DFT results

compound & symmetry & case & theory & remark & result & experimental value \\
\hline
monoclinic HfTe$_3$(001)/cubic Sc$_2$O$_3$(110) interface & - & - & r2SCAN+rVV10 & this method failed a lab check: work of separation & work of separation per unit area 0.440 J m⁻² & - \\
Sc$_2$Co$_4$Ga$_3$ & Cmce & - & r2SCAN & - & average volume per atom 14.4 Å^3/atom & - \\
HfIrCu & Cmcm & (101)-oriented surface & r2SCAN & - & surface energy σ 2.15 J m⁻² & - \\
cobalt carbonate (CoCO$_3$) & R-3c & - & r2SCAN+U & - & critical temperature for antiferromagnetic order 19 K; T$_{MFA}$ 24 K; θ$_{CW}$ -26 K; magnon bandwidth 4.3 meV; largest spin-wave velocity 1.6 km/s & Néel temperature 17.5 K, Curie-Weiss temperature -52 K \\
CeMoF$_6$ & P312 & - & r2SCAN+U & - & conduction-band density-of-states effective mass 24 m_0; N$_c$ at 300 K 2.9e+21 per cm³; energy distance to the next-lowest conduction band with the same spin orientation 0.00 eV; energy offset to the CBM of the other spin channel 0.81 eV; density-of-states mass m$_d$* for holes 35 m_0; effective valence band density of states (300 K) 5.3e+21 per cm³ & - \\
AgNiPd$_2$O$_6$ & C2/m & - & HSE06 & - & theoretical smallest direct gap 1.55 eV & - \\
K$_2$MgCr$_2$O$_8$·2H$_2$O & P-1 & - & r2SCAN & - & number of electrons in occupied 3p states per K atom 6.0; barycentre of the filled part of the K 3p band referenced to the valence band edge E$_v$ -10.68 eV; number of electrons in occupied 3d states per Cr atom 3.9; barycentre of the filled part of the Cr 3d band referenced to the valence band edge E$_v$ -3.38 eV; number of electrons in occupied 2p states per O atom 4.9; barycentre of the filled part of the O 2p band referenced to the valence band edge E$_v$ -2.07 eV & - \\
PdNiGe & P4/nmm & -0.75% biaxial strain in the (110) plane & PET-OMAD-S (machine-learned potential) & - & lowest optical phonon frequency at Γ (imaginary shown as negative) 86.89 1/cm & - \\
Cr$_2$CoIr & I4/mmm & - & r2SCAN & - & R at λ = 450 nm 58 %; R at λ = 550 nm 62 %; R at λ = 633 nm 58 %; R at λ = 650 nm 58 % & - \\
2H-molybdenum diselenide & P6$_3$/mmc & - & r2SCAN & - & bulk modulus K 35 GPa & bulk modulus 45.7 GPa (2H, high-pressure X-ray diffraction) \\
Cu$_2$Mn$_3$O$_8$ & C2/m & at 300 K & r2SCAN+U & - & third- to second-order force ratio F$_3$/F$_2$ in percent at classical thermal displacements 14; percentage contribution of four-phonon processes to the scattering of heat-carrying phonons 4; percent of lattice heat conduction due to interband phonon tunneling 2 & - \\
Hg$_3$TiO$_2$F$_6$ & R-3m & - & r2SCAN+rVV10 & - & energy above the hull (EAH) 0.0 meV per atom; cohesive energy E$_c$ 3.69 eV atom⁻¹; density ρ 7.76 g cm⁻³; heat of formation with spin-orbit effects included -2.166 eV atom⁻¹ & - \\
ordered Cd$_{0.8}$Zn$_{0.2}$S$_{0.6}$Te$_{0.4}$ & R3m & - & r2SCAN & - & E$_{form}$ -0.66 eV atom⁻¹ & - \\
PbCd$_2$SnSe$_4$ & Pmmm & - & HSE12s & - & theoretical energy gap 0.00 eV & - \\
RuNiCuGa & F-43m & - & rVV10 & - & lowest optical phonon frequency at Γ (imaginary shown as negative) 170.3 1/cm & - \\
Ca$_3$CrN$_3$ & P6$_3$/m & - & r2SCAN & - & percentage of solar radiation absorbed by an opaque slab 73 %; visible light transmittance of a 10 nm film 48 %; width of the hyperbolic region 0.00 eV; average interband contribution to Im(ε) in the 800–2500 nm range 5.7 & - \\
YBO$_2$Se & Cmc2$_1$ & +2.4% uniaxial strain along [010] & r2SCAN & - & average volume per atom 19.7 Å^3/atom & - \\
defect stannite ZnGa2Se4 & I-42m & - & PBEsol & - & average volume per atom 23.4 Å^3/atom & - \\
AgIn2AsTe2 & I-4m2 & - & Boltzmann equation in r2SCAN+rVV10 & - & wave-like tunneling fraction of the lattice thermal conductivity at 300 K from the Boltzmann transport equation with r2SCAN 4.21 %; lattice thermal conductivity anisotropy κ$_{max}$/κ$_{min}$ at 300 K (dispersion-corrected r2SCAN) 1.8; smallest principal value of the lattice thermal conductivity tensor at 300 K from r²SCAN with van der Waals interactions 1.28 W/m·K; mean phonon Γ/ω (r2SCAN+vdW, 300 K) 4.7 %; Tr(κ$_L$)/3 at 300 K from DFT (r2SCAN) and the Boltzmann transport equation 1.97 W/m·K & - \\
CsSnIO$_6$ & P312 & - & r2SCANh & - & theoretical energy gap 4.08 eV & - \\
Sc$_3$Ni$_7$Al$_2$ & R-3m & - & r2SCAN & - & shear modulus of elasticity 76.2 GPa; Young's modulus of elasticity 196 GPa; Poisson's coefficient ν 0.29; density ρ 6.11 g cm⁻³; bulk modulus (K) 152 GPa; universal anisotropy index A^U 0.25 & - \\
PbMg$_2$Se$_2$Te & Immm & - & PBE0 & - & theoretical minimum direct energy gap 2.442 eV & - \\
silver(II) oxide (AgO) & P4$_2$/mmc & - & r2SCAN & - & average Bader volume per Ag atom 17.2 Å3; average Bader volume per O atom 11.8 Å3 & - \\
Sc2Co3Ga & R-3m & -0.5% uniaxial strain along [1-100] & PET-OMat-S (machine-learned potential) & - & lowest optical phonon frequency at Γ (imaginary shown as negative) 100.7 1/cm & - \\